Computed values

According to r2SCAN meta-GGA, Co7NiSi16 (Fm-3m, No. 225) has a 300 K volume of 12.68 A^3/atom, a density at 300 K of 5.03 g/cm3, a bulk modulus without zero-point or thermal effects of 195 GPa, a bulk modulus B at 0 K of 190 GPa, a bulk modulus B at 300 K of 187 GPa and a constant-pressure heat capacity at 300 K of 516 J/(mol K).
At the r2SCAN meta-GGA level, Nb5B6 (Cmmm) shows a 300 K volume of 10.90 A^3/atom, a density at 300 K of 7.33 g/cm3, a bulk modulus without zero-point or thermal effects of 278 GPa, a bulk modulus B at 0 K of 272 GPa, a bulk modulus B at 300 K of 270 GPa and a constant-pressure heat capacity at 300 K of 199 J/(mol K).
According to r2SCAN meta-GGA, monoclinic ZrO2 (P21/c) has a 300 K volume of 11.91 A^3/atom, a density at 300 K of 5.72 g/cm3, a bulk modulus without zero-point or thermal effects of 180 GPa, a constant-pressure heat capacity at 300 K of 57.0 J/(mol K) and a gravimetric heat capacity (T = 300 K) of 0.463 kJ/(kg K). Measurements on ZrO2 (P21/c) find a volume of 11.72 Å³/atom (diffraction), a density of 5.65 g/cm³ (monoclinic), a bulk modulus of 210 GPa (ZrO2 type, 7-coordinated) and a heat capacity of 56.1 J/(mol K) (baddeleyite, 298 K).
At the r2SCAN meta-GGA level, Sn3GeO8 (Immm, No. 71) shows a 300 K volume of 11.48 A^3/atom, a density at 300 K of 6.71 g/cm3, a bulk modulus without zero-point or thermal effects of 208 GPa, a bulk modulus B at 0 K of 202 GPa, a bulk modulus B at 300 K of 200 GPa and a constant-pressure heat capacity at 300 K of 220 J/(mol K).
At the r2SCAN meta-GGA level, barium disilicate (BaSi2O5) (Pnma, No. 62) shows a 300 K volume of 15.34 A^3/atom, a density at 300 K of 3.70 g/cm3, a bulk modulus without zero-point or thermal effects of 57 GPa, a bulk modulus B at 0 K of 56 GPa, a bulk modulus B at 300 K of 54 GPa and a constant-pressure heat capacity at 300 K of 134.4 J/(mol K). As measured, it has a volume of 15.05 Å³/atom (diffraction), a density of 3.7 g/cm³ (orthorhombic, 298 K) and a heat capacity of 134.2 J/(mol K) (298 K).
According to r2SCAN meta-GGA, wurtzite-derived magnesium germanium nitride (MgGeN2) has a 300 K volume of 11.85 A^3/atom, a density at 300 K of 4.38 g/cm3, a bulk modulus without zero-point or thermal effects of 162 GPa, a bulk modulus B at 0 K of 158 GPa, a bulk modulus B at 300 K of 157 GPa and a constant-pressure heat capacity at 300 K of 68.8 J/(mol K). Measurements on it find a density of 4.41 g/cm³ (X-ray density, X-ray powder diffraction).
At the r2SCAN meta-GGA level, Hf6Pd7Al16 (Fm-3m, No. 225) shows a 300 K volume of 16.26 A^3/atom, a density at 300 K of 7.91 g/cm3, a bulk modulus without zero-point or thermal effects of 143 GPa, a bulk modulus B at 0 K of 140 GPa, a bulk modulus B at 300 K of 137 GPa and a constant-pressure heat capacity at 300 K of 670 J/(mol K).
At the r2SCAN+rVV10 level, rock-salt SnTe (Fm-3m) shows a 300 K volume of 32.40 A^3/atom, a density at 300 K of 6.31 g/cm3, a bulk modulus without zero-point or thermal effects of 46 GPa, a bulk modulus B at 0 K of 46 GPa, a bulk modulus B at 300 K of 43 GPa and a constant-pressure heat capacity at 300 K of 52.2 J/(mol K). In experiments on SnTe (Fm-3m), the volume is 31.55 Å³/atom (diffraction), the density is 6.45 g/cm³ (298 K), the bulk modulus is 45.7 GPa (cubic, single crystal, 80 K, from single-crystal elastic constants) and the heat capacity is 12.422 cal/(mol K) (298 K).
According to r2SCAN meta-GGA, Ta5Ge3 (I4/mcm, No. 140) has a 300 K volume of 16.59 A^3/atom, a density at 300 K of 14.04 g/cm3, a bulk modulus without zero-point or thermal effects of 208 GPa, a bulk modulus B at 0 K of 206 GPa, a bulk modulus B at 300 K of 202 GPa and a constant-pressure heat capacity at 300 K of 193.6 J/(mol K).
According to r2SCAN+rVV10, Mg3CdTe4 (P-43m, No. 215) has a 300 K volume of 33.86 A^3/atom, a density at 300 K of 4.26 g/cm3, a bulk modulus without zero-point or thermal effects of 40 GPa, a bulk modulus B at 0 K of 39 GPa, a bulk modulus B at 300 K of 39 GPa and a constant-pressure heat capacity at 300 K of 189.6 J/(mol K).
At the r2SCAN meta-GGA level, cubic strontium fluoride (SrF2) (Fm-3m, No. 225) shows a 300 K volume of 16.49 A^3/atom, a density at 300 K of 4.22 g/cm3, a bulk modulus without zero-point or thermal effects of 74 GPa, a bulk modulus B at 0 K of 72 GPa, a bulk modulus B at 300 K of 69 GPa and a constant-pressure heat capacity at 300 K of 69.9 J/(mol K). When it is measured, the volume is 15.54 Å³/atom (diffraction), the density is 4.24 g/cm³ (fluorite), the bulk modulus is 69.9 GPa (300 K, from single-crystal elastic constants) and the heat capacity is 70 J/(mol K) (298 K).
According to r2SCAN meta-GGA, Ti2ZnN MAX phase has a 300 K volume of 13.14 A^3/atom, a density at 300 K of 5.53 g/cm3, a bulk modulus without zero-point or thermal effects of 152 GPa, a bulk modulus B at 0 K of 148 GPa, a bulk modulus B at 300 K of 146 GPa and a constant-pressure heat capacity at 300 K of 84.0 J/(mol K).
According to r2SCAN meta-GGA, B-vanadium pentoxide (V2O5) (C2/c, No. 15) has a 300 K volume of 10.31 A^3/atom, a density at 300 K of 4.18 g/cm3, a bulk modulus without zero-point or thermal effects of 123 GPa, a bulk modulus B at 0 K of 119 GPa, a bulk modulus B at 300 K of 115 GPa and a constant-pressure heat capacity at 300 K of 124.6 J/(mol K). In experiments on V2O5 (Pmmn), the volume is 12.80 Å³/atom (292 K, diffraction), the density is 3.36 g/cm³ (293 K), the bulk modulus is 50 GPa and the heat capacity is 127.7 J/(mol K) (298.15 K, evaluated compilation).
According to r2SCAN meta-GGA, V3B2 (P4/mbm, No. 127) has a 300 K volume of 9.86 A^3/atom, a density at 300 K of 5.88 g/cm3, a bulk modulus without zero-point or thermal effects of 269 GPa, a bulk modulus B at 0 K of 263 GPa, a bulk modulus B at 300 K of 261 GPa and a constant-pressure heat capacity at 300 K of 91.5 J/(mol K). Measurements on it find a volume of 10.02 Å³/atom (diffraction) and a density of 5.787 g/cm³ (X-ray density).
According to r2SCAN meta-GGA, BaSr2O3 (P-3m1, No. 164) has a 300 K volume of 18.74 A^3/atom, a density at 300 K of 5.32 g/cm3, a bulk modulus without zero-point or thermal effects of 86 GPa, a bulk modulus B at 0 K of 84 GPa, a bulk modulus B at 300 K of 82 GPa and a constant-pressure heat capacity at 300 K of 139.8 J/(mol K).
At the r2SCAN meta-GGA level, SmRhSn (P-62m, No. 189) shows a 300 K volume of 21.90 A^3/atom, a density at 300 K of 9.40 g/cm3, a bulk modulus without zero-point or thermal effects of 113 GPa, a bulk modulus B at 0 K of 110 GPa, a bulk modulus B at 300 K of 102 GPa and a constant-pressure heat capacity at 300 K of 75.9 J/(mol K).
According to r2SCAN meta-GGA, D03 TaW3 has a 300 K volume of 16.38 A^3/atom, a density at 300 K of 18.56 g/cm3, a bulk modulus without zero-point or thermal effects of 290 GPa, a bulk modulus B at 0 K of 289 GPa, a bulk modulus B at 300 K of 286 GPa and a constant-pressure heat capacity at 300 K of 96.4 J/(mol K).
According to r2SCAN meta-GGA, Bi2Al4O9 (Pbam, No. 55) has a 300 K volume of 12.05 A^3/atom, a density at 300 K of 6.15 g/cm3, a bulk modulus without zero-point or thermal effects of 122 GPa, a bulk modulus B at 0 K of 118 GPa, a bulk modulus B at 300 K of 118 GPa and a constant-pressure heat capacity at 300 K of 266 J/(mol K). Experimentally, Bi2Al4O9 (Pbam) has a volume of 11.90 Å³/atom (diffraction), a density of 6.12 g/cm³ and a bulk modulus of 122 GPa (synchrotron powder XRD in diamond anvil cell).
At the r2SCAN meta-GGA level, ZnTa2O6 (Pbcn) shows a 300 K volume of 11.42 A^3/atom, a density at 300 K of 8.45 g/cm3, a bulk modulus without zero-point or thermal effects of 181 GPa, a bulk modulus B at 0 K of 177 GPa, a bulk modulus B at 300 K of 174 GPa and a constant-pressure heat capacity at 300 K of 171.9 J/(mol K). Measurements on it find a volume of 11.32 Å³/atom (diffraction).
According to r2SCAN+rVV10, MgCd7Te8 (F-43m, No. 216) has a 300 K volume of 34.61 A^3/atom, a density at 300 K of 5.49 g/cm3, a bulk modulus without zero-point or thermal effects of 42 GPa, a bulk modulus B at 0 K of 42 GPa, a bulk modulus B at 300 K of 41 GPa and a constant-pressure heat capacity at 300 K of 389 J/(mol K).
According to r2SCAN meta-GGA, zinc-blende cadmium sulfide (CdS) (F-43m, No. 216) has a 300 K volume of 25.52 A^3/atom, a density at 300 K of 4.70 g/cm3, a bulk modulus without zero-point or thermal effects of 61 GPa, a bulk modulus B at 0 K of 60 GPa, a bulk modulus B at 300 K of 59 GPa and a constant-pressure heat capacity at 300 K of 46.4 J/(mol K). In experiments on it, the volume is 24.81 Å³/atom (diffraction) and the density is 4.826 g/cm³ (sphalerite). In experiments on CdS (P63mc), the bulk modulus is 60.7 GPa and the heat capacity is 48.68 J/(mol K) (298.15 K).
At the r2SCAN meta-GGA level, ZnGeO3 (Pnma) shows a 300 K volume of 9.38 A^3/atom, a density at 300 K of 6.59 g/cm3, a bulk modulus without zero-point or thermal effects of 232 GPa, a bulk modulus B at 0 K of 224 GPa, a bulk modulus B at 300 K of 220 GPa and a constant-pressure heat capacity at 300 K of 95.0 J/(mol K).
At the r2SCAN meta-GGA level, indium vanadate (InVO4) (Cmcm, No. 63) shows a 300 K volume of 13.67 A^3/atom, a density at 300 K of 4.65 g/cm3, a bulk modulus without zero-point or thermal effects of 81 GPa, a bulk modulus B at 0 K of 80 GPa, a bulk modulus B at 300 K of 79 GPa and a constant-pressure heat capacity at 300 K of 110.4 J/(mol K). In experiments on it, the volume is 13.53 Å³/atom (diffraction) and the bulk modulus is 69 GPa (powder, synchrotron X-ray diffraction in a diamond-anvil cell). In experiments on InVO4 (phase not stated), the density is 4.61 g/cm³ (crystalline phase).
According to r2SCAN+U, Ni3TeO6 (R3) has a 300 K volume of 10.55 A^3/atom, a density at 300 K of 6.29 g/cm3, a bulk modulus without zero-point or thermal effects of 181 GPa, a bulk modulus B at 0 K of 176 GPa, a bulk modulus B at 300 K of 173 GPa and a constant-pressure heat capacity at 300 K of 190 J/(mol K). When it is measured, the volume is 10.34 Å³/atom (diffraction).
At the r2SCAN meta-GGA level, Ru7IrO16 (Immm, No. 71) shows a 300 K volume of 10.58 A^3/atom, a density at 300 K of 7.56 g/cm3, a bulk modulus without zero-point or thermal effects of 261 GPa, a bulk modulus B at 0 K of 254 GPa, a bulk modulus B at 300 K of 253 GPa and a constant-pressure heat capacity at 300 K of 439 J/(mol K).
According to r2SCAN meta-GGA, alpha-alumina (Al2O3) has a 300 K volume of 8.59 A^3/atom, a density at 300 K of 3.94 g/cm3, a bulk modulus without zero-point or thermal effects of 256 GPa, a bulk modulus B at 0 K of 248 GPa, a bulk modulus B at 300 K of 247 GPa and a constant-pressure heat capacity at 300 K of 80.0 J/(mol K). As measured, Al2O3 (R-3c) has a volume of 8.53 Å³/atom (diffraction), a density of 3970 kg/m³, or 3.97 g/cm³ (hexagonal), a bulk modulus of 252 GPa (sapphire, 298 K) and a heat capacity of 79 J/(mol K) (298.15 K, evaluated compilation).
According to r2SCAN meta-GGA, ruthenium dioxide (RuO2) (P42/mnm, No. 136) has a 300 K volume of 10.57 A^3/atom, a density at 300 K of 6.97 g/cm3, a bulk modulus without zero-point or thermal effects of 258 GPa, a bulk modulus B at 0 K of 252 GPa, a bulk modulus B at 300 K of 250 GPa and a constant-pressure heat capacity at 300 K of 55.8 J/(mol K). When it is measured, the volume is 10.46 Å³/atom (diffraction), the density is 7.05 g/cm³ (tetragonal, 298 K), the bulk modulus is 270 GPa and the heat capacity is 56.5 J/(mol K) (298 K).
At the r2SCAN+rVV10 level, hexagonal molybdenum ditelluride (MoTe2) shows a 300 K volume of 25.89 A^3/atom, a density at 300 K of 7.51 g/cm3, a bulk modulus without zero-point or thermal effects of 33 GPa, a bulk modulus B at 0 K of 33 GPa, a bulk modulus B at 300 K of 31 GPa and a constant-pressure heat capacity at 300 K of 71.1 J/(mol K). Experimentally, it has a volume of 24.96 Å³/atom (diffraction), a density of 7.7 g/cm³ (hexagonal, 298 K) and a bulk modulus of 39.41 GPa (powder, synchrotron X-ray diffraction in a diamond anvil cell).
At the r2SCAN meta-GGA level, Lu2Sn2O7 (Fd-3m) shows a 300 K volume of 12.57 A^3/atom, a density at 300 K of 8.40 g/cm3, a bulk modulus without zero-point or thermal effects of 192 GPa, a bulk modulus B at 0 K of 188 GPa, a bulk modulus B at 300 K of 184 GPa and a constant-pressure heat capacity at 300 K of 218 J/(mol K). In experiments on Lu2Sn2O7 (Fd-3m), the heat capacity is 212.4 J/(mol K) (powder, 298.15 K, adiabatic calorimetry).
At the r2SCAN meta-GGA level, Nb7B6C3 (Cmmm, No. 65) shows a 300 K volume of 10.65 A^3/atom, a density at 300 K of 7.32 g/cm3, a bulk modulus without zero-point or thermal effects of 293 GPa, a bulk modulus B at 0 K of 287 GPa, a bulk modulus B at 300 K of 284 GPa and a constant-pressure heat capacity at 300 K of 285 J/(mol K). As measured, it has a volume of 10.53 Å³/atom (diffraction).
According to r2SCAN meta-GGA, CuGe2P3 (Imm2, No. 44) has a 300 K volume of 19.30 A^3/atom, a density at 300 K of 4.33 g/cm3, a bulk modulus without zero-point or thermal effects of 89 GPa, a bulk modulus B at 0 K of 87 GPa, a bulk modulus B at 300 K of 86 GPa and a constant-pressure heat capacity at 300 K of 132.0 J/(mol K). In experiments on CuGe2P3 (E1, F-43m), the bulk modulus is 86.7 GPa. In experiments on CuGe2P3 (phase not stated), the density is 4.318 g/cm³ and the heat capacity is 130 J/(mol K) (300 K).
At the r2SCAN meta-GGA level, perovskite YGaO3 shows a 300 K volume of 11.10 A^3/atom, a density at 300 K of 6.18 g/cm3, a bulk modulus without zero-point or thermal effects of 200 GPa, a bulk modulus B at 0 K of 195 GPa, a bulk modulus B at 300 K of 192 GPa and a constant-pressure heat capacity at 300 K of 99.0 J/(mol K).